{"formula": "Rb4OsO4", "sg": "C2/m, monoclinic", "xc": "HSE", "maximum spin magnetic moment on a single atom [μB]": 1.384}
{"formula": "MnAl2TiO6", "sg": "R3", "case": "-1% biaxial strain in the (0001) plane", "xc": "GGA-PBEsol", "remark": "not the ground state", "maximum spin magnetic moment on a single atom [μB]": 4.002, "strain energy [meV atom⁻¹]": 2.786, "mean in-plane stress (negative in compression) [GPa]": -4.791}
{"formula": "Cd4MnSe2Te3", "sg": "Imm2, orthorhombic", "xc": "DFT-LDA", "remark": "not the ground state", "maximum spin magnetic moment on a single atom [μB]": 4.188}
{"formula": "Lu2Fe2O3Se2", "sg": "I4/mmm, tetragonal", "case": "on the lattice of Pr2Fe2O3Se2", "xc": "HSE", "maximum spin magnetic moment on a single atom [μB]": 3.292}
{"formula": "K4NiP2", "sg": "R-3m, rhombohedral", "xc": "GGA-PBEsol", "remark": "not the ground state", "maximum spin magnetic moment on a single atom [μB]": 0.843}
{"formula": "iron(III) arsenate (FeAsO4)", "sg": "Pmn21, orthorhombic", "case": "(100) face, 5.8 Å film", "xc": "GGA-PBEsol", "remark": "not the ground state", "maximum spin magnetic moment on a single atom [μB]": 3.899}
{"formula": "chromium thiochloride (CrSCl)", "sg": "Pmmn, orthorhombic", "xc": "PBEsol+SOC", "maximum spin magnetic moment on a single atom [μB]": 2.904, "magnitude of the largest atomic orbital magnetic moment [μB]": 0.026}
{"formula": "Ba2MnTeO6", "sg": "Fm-3m, cubic", "observed": "ordered moment 4.34 μB (for Mn, 2.1 K, neutron powder diffraction)", "xc": "WC", "maximum spin magnetic moment on a single atom [μB]": 4.066}